Ti4CrZn3 [#123]; r2SCAN; energy above hull: 28 meV/atom; cohesive energy: 3.50 eV/atom; states at Fermi level: 0.51 per eV per atom; unenhanced Sommerfeld coefficient: 9.52 mJ/(mol K²); density: 6.01 g/cm³
rock-salt ZrN [Fm-3m]; a learned potential, harmonic, at constant volume, without any electrons' part, on a structure that the potential relaxed and DFT didn't; harmonic heat capacity at 298 K by a learned potential: 38.8 J/(mol K); vs experiment: heat capacity = 39.6 J/(mol K) (rock salt)
TaNi2Zn [#225]; r2SCAN; energy above hull: 24 meV/atom; cohesive energy: 4.94 eV/atom; states at Fermi level: 0.81 per eV per atom; unenhanced Sommerfeld coefficient: 7.68 mJ/(mol K²); density: 11.77 g/cm³; formation energy with spin-orbit coupling: -0.258 eV/atom
Al3PAsSb [Cm]; PBEsol; lowest optical phonon at the zone centre (negative if imaginary): 73.46 cm⁻¹; mean linear thermal expansion coefficient at 300 K: 3.171 10⁻⁶/K; mean Grüneisen parameter at 300 K: 0.433; heat capacity at constant pressure at 300 K: 131.58 J/(mol K); entropy at 298.15 K: 167.22 J/(mol K)
TiTe [#187], on the lattice of ZrTe; PBEsol+DMFT; electronic heat capacity coefficient γ: 1.620 mJ/(mol K²)
SrAu2Si2 [#139]; r2SCAN; isochoric heat capacity (50 K): 51.5 J/(mol K); isochoric heat capacity (100 K): 84.5 J/(mol K); isochoric heat capacity (200 K): 110.0 J/(mol K); isochoric heat capacity (298 K): 117.5 J/(mol K); isochoric heat capacity (600 K): 123.0 J/(mol K); isochoric heat capacity (1000 K): 124.0 J/(mol K)
CdBeS2 [#122]; r2SCAN; vibrational entropy (50 K): 11.6 J/(mol K); vibrational entropy (100 K): 32.0 J/(mol K); vibrational entropy (200 K): 70.8 J/(mol K); vibrational entropy (298 K): 101.6 J/(mol K); vibrational entropy (600 K): 164.8 J/(mol K); vibrational entropy (1000 K): 214.4 J/(mol K)
LaSc2Zn9 [#166]; r2SCAN; energy above hull: 10 meV/atom; cohesive energy: 2.47 eV/atom; states at Fermi level: 0.62 per eV per atom; unenhanced Sommerfeld coefficient: 17.5 mJ/(mol K²); density: 6.58 g/cm³
NiGaV3Se8 [#160]; r2SCAN; isochoric heat capacity (50 K): 92 J/(mol K); isochoric heat capacity (100 K): 204 J/(mol K); isochoric heat capacity (200 K): 283 J/(mol K); isochoric heat capacity (298 K): 304 J/(mol K); isochoric heat capacity (600 K): 320 J/(mol K); isochoric heat capacity (1000 K): 322 J/(mol K)
BaSeO4 [I41/a]; r2SCAN; isochoric heat capacity (50 K): 34.8 J/(mol K); isochoric heat capacity (100 K): 64.8 J/(mol K); isochoric heat capacity (200 K): 96.0 J/(mol K); isochoric heat capacity (298 K): 113.4 J/(mol K); isochoric heat capacity (600 K): 136.8 J/(mol K); isochoric heat capacity (1000 K): 144.6 J/(mol K)
SrHfNiAs2 [#119], on the lattice of SrTiNiAs2; PBEsol+DMFT; electronic heat capacity coefficient γ: 0.520 mJ/(mol K²)
Ti13Sn3 [Amm2]; r2SCAN; energy above hull: 32 meV/atom; cohesive energy: 4.64 eV/atom; states at Fermi level: 0.67 per eV per atom; unenhanced Sommerfeld coefficient: 25.3 mJ/(mol K²); density: 5.68 g/cm³; formation energy with spin-orbit coupling: -0.226 eV/atom
Cs3NaMo2O8 [P-3m1]; r2SCAN; vibrational entropy (50 K): 87 J/(mol K); vibrational entropy (100 K): 195 J/(mol K); vibrational entropy (200 K): 347 J/(mol K); vibrational entropy (298 K): 454 J/(mol K); vibrational entropy (600 K): 668 J/(mol K); vibrational entropy (1000 K): 839 J/(mol K); vs experiment: standard entropy = 467.2 J/(mol K) for Cs3NaMo2O8 (glaserite type, powder, 298 K, integration of low-temperature heat capacity)
TaNi4P2 [#136]; r2SCAN; energy above hull: 2 meV/atom; cohesive energy: 5.36 eV/atom; states at Fermi level: 0.62 per eV per atom; unenhanced Sommerfeld coefficient: 10.22 mJ/(mol K²); density: 9.85 g/cm³; formation energy with spin-orbit coupling: -0.598 eV/atom
CrPd3Au2 [#65]; r2SCAN; energy above hull: 16 meV/atom; cohesive energy: 3.92 eV/atom; states at Fermi level: 0.64 per eV per atom; unenhanced Sommerfeld coefficient: 9.06 mJ/(mol K²); density: 13.53 g/cm³; formation energy with spin-orbit coupling: -0.153 eV/atom
Ba3Au4Bi2 [C2/m]; r2SCAN+rVV10; energy above hull: 44 meV/atom; cohesive energy: 3.83 eV/atom; states at Fermi level: 0.33 per eV per atom; unenhanced Sommerfeld coefficient: 6.93 mJ/(mol K²); density: 9.69 g/cm³; formation energy with spin-orbit coupling: -0.810 eV/atom
K2FeGeO4 [#82]; harmonic phonons (r2SCAN+U, with PBEsol+U's Born charges); most imaginary phonon (negative, or 0 if there is none) by r2SCAN+U: 0 cm⁻¹; top of the phonon spectrum by r2SCAN+U: 778 cm⁻¹; mean phonon frequency by r2SCAN+U: 301 cm⁻¹; ratio of the lowest phonon gap's upper edge to its lower (1 if there is no gap) by r2SCAN+U: 1.05; zero-point energy by r2SCAN+U: 55.9 meV per atom; vibrational entropy at 298 K by r2SCAN+U: 202.4 J/(mol K)
Y3Ni7P4 [#12]; r2SCAN; energy above hull: 74 meV/atom; cohesive energy: 5.11 eV/atom; states at Fermi level: 0.55 per eV per atom; unenhanced Sommerfeld coefficient: 18.1 mJ/(mol K²); density: 6.81 g/cm³
scheelite-type YVO4 [#88]; PET-OMAD-S (machine-learned potential); mean linear thermal expansion coefficient at 300 K: 6.766 10⁻⁶/K; mean Grüneisen parameter at 300 K: 1.139; heat capacity at constant pressure at 300 K: 112.80 J/(mol K); entropy at 298.15 K: 110.10 J/(mol K); vs experiment: YVO4 (I41/amd): linear thermal expansion coefficient = 7.3 10⁻⁶/K; YVO4 (zircon, I41/amd): heat capacity = 115 J/(mol K) (298 K)
Hf6Co2Pt [#71]; r2SCAN; energy above hull: 55 meV/atom; cohesive energy: 6.33 eV/atom; states at Fermi level: 0.63 per eV per atom; unenhanced Sommerfeld coefficient: 13.41 mJ/(mol K²); density: 13.74 g/cm³; formation energy with spin-orbit coupling: -0.420 eV/atom
MoFeRhNi [#119]; PBEsol+DMFT; electronic heat capacity coefficient γ: 57.24 mJ/(mol K²)
LaCoGe3 [#107], (100) surface, 4.3 Å film; PBEsol+DMFT; electronic heat capacity coefficient γ: 19.340 mJ/(mol K²)
Ca2NiO3Br [#129]; r2SCAN+U+rVV10; energy above hull: 41 meV/atom; states at Fermi level: 0.15 per eV per atom; unenhanced Sommerfeld coefficient: 2.52 mJ/(mol K²); density: 4.29 g/cm³
SiSeS [#24]; PET-OMAD-S (machine-learned potential); mean linear thermal expansion coefficient at 300 K: 20.61 10⁻⁶/K; mean Grüneisen parameter at 300 K: 0.904; heat capacity at constant pressure at 300 K: 65.34 J/(mol K); entropy at 298.15 K: 87.06 J/(mol K)